Simulation summary

- Bi2Ac4N2S (C2/m, no. 12): r2SCAN+rVV10 distance to the convex hull 17 meV atom⁻¹, cohesive energy 5.21 eV/atom, total density of states (TDOS) at EF 0.16 per eV per atom, bare Sommerfeld coefficient 3.42 mJ/(mol K²), crystal density 8.43 g/cm³, ΔHf (incl. SOC) -1.533 eV/atom
- WScN3 (R3c, no. 161): r2SCAN, harmonic, at constant volume harmonic heat capacity CV at 298 K (r2SCAN) 91.0 J/(mol K)
- Sn3FeCa (1 0 0) (I4mm, no. 107), 9.4 Å thin film: PBEsol+DMFT Sommerfeld coefficient 40.805 mJ/(mol K²)
- NiInGe (1 1 0) (F-43m, no. 216), 4.2 Å thin film: PBEsol+DMFT Sommerfeld coefficient 4.461 mJ/(mol K²)
- InRuLa3 (P63/mmc, no. 194): r2SCAN, harmonic high-to-low edge ratio of the lowest-lying vibrational band gap at the r2SCAN level (1 if no gap opens) 1, zero-point energy (r2SCAN) 15.3 meV atom⁻¹, r2SCAN vibrational entropy at 298 K 251.0 J/(mol K)
- ZnAgSr2N (P21/m, no. 11): r2SCAN meta-GGA distance to the convex hull 68 meV atom⁻¹, cohesive energy 2.98 eV/atom, total density of states (TDOS) at EF 0.35 per eV per atom, bare Sommerfeld coefficient 4.15 mJ/(mol K²), crystal density 5.01 g/cm³
- Sn2In3Mg8 (Cmmm, no. 65): r2SCAN meta-GGA distance to the convex hull 64 meV atom⁻¹, cohesive energy 2.24 eV/atom, total density of states (TDOS) at EF 0.25 per eV per atom, bare Sommerfeld coefficient 7.5 mJ/(mol K²), crystal density 3.95 g/cm³, ΔHf (incl. SOC) -0.131 eV/atom
- pyrite-type OsSe2: r2SCAN meta-GGA CV,m at 50 K 12.3 J/(mol K), CV,m at 100 K 39.9 J/(mol K), CV,m at 200 K 62.7 J/(mol K), CV,m at 298 K 69.0 J/(mol K), CV,m at 600 K 73.2 J/(mol K), CV,m at 1000 K 74.4 J/(mol K)
- Mn2CaRbCl8 (P-3, no. 147): r2SCAN+U+rVV10 distance to the convex hull 128 meV atom⁻¹, total density of states (TDOS) at EF 0.66 per eV per atom, bare Sommerfeld coefficient 18.6 mJ/(mol K²), crystal density 2.61 g/cm³
- TaMnCu6Se8 (F-43m, no. 216): r2SCAN meta-GGA CV,m at 50 K 136 J/(mol K), CV,m at 100 K 267 J/(mol K), CV,m at 200 K 355 J/(mol K), CV,m at 298 K 378 J/(mol K), CV,m at 600 K 394 J/(mol K), CV,m at 1000 K 397 J/(mol K)
- TiO2 (Pbcn, no. 60): r2SCAN, harmonic high-to-low edge ratio of the lowest-lying vibrational band gap at the r2SCAN level (1 if no gap opens) 1.08, zero-point energy (r2SCAN) 71.4 meV atom⁻¹, r2SCAN vibrational entropy at 298 K 50.1 J/(mol K); vs experimental value: TiO2 (rutile, P42/mnm): standard entropy 50.4 J/(mol K) (298 K, quoted experimental value)
- BaFe2AmO5 (P4/mmm): r2SCAN+U distance to the convex hull 18 meV atom⁻¹, total density of states (TDOS) at EF 0.06 per eV per atom, bare Sommerfeld coefficient 1.26 mJ/(mol K²), crystal density 7.94 g/cm³, ΔHf (incl. SOC) -2.454 eV/atom